According to a dielectric-dependent hybrid with spin–orbit coupling, PbSn0.75Ti0.25O3/Sr0.5Pb0.5Hf0.25Ti0.75O3 on PbSn0.75Ti0.25O3(001) has a hole barrier from the first layer into the second of -0.250 eV, a calculated first layer's gap of 3.455 eV and a calculated second layer's gap of 2.704 eV. According to r2SCAN, BaTeF₆ (space group P2₁/c) has a bulk modulus of 34 GPa. At the HSE06 level, Ge3As4 (space group I-42m) shows a calculated least direct gap of 0.56 eV. At the a Pourbaix diagram (r²SCAN, with tabulated energies of ions and oxides) level, cubic BaNbO₃ (pH: 7) shows a driving force to decompose in water at pH 7 and 1.23 V of 0.44 eV per atom and a share of its atoms other than O and H that dissolve or leave as gas at pH 7 and 1.23 V of 50 %. According to r²SCAN+rVV10, In₂Sn₂Se₅ (space group C2/m) has a bulk modulus of 26 GPa. At the r²SCAN+rVV10 level, NiMnTe₂ (space group P2₁/c) shows a quadrupole coupling size (Mn) of 23.4 MHz and a highest NQR line (Mn) of 6.84 MHz. According to r2SCAN, In₃PSb₂ (space group P3m1) has a density of 5.361 g/cm³, a mean distance to the nearest neighbour of 2.708 Å, a lattice constant a of 4.474 Å, a lattice constant c of 22.12 Å and a mean distance from the In site to its 4 nearest neighbours of 2.751 Å. According to r2SCAN, ZrPN₃ (space group C2/c) has a shear modulus of 111 GPa, a Young's modulus of 282 GPa, a Poisson ratio of 0.27, a density of 4.94 g/cm³, a hydrostatic bulk modulus of 196 GPa and a universal anisotropy index of 0.88.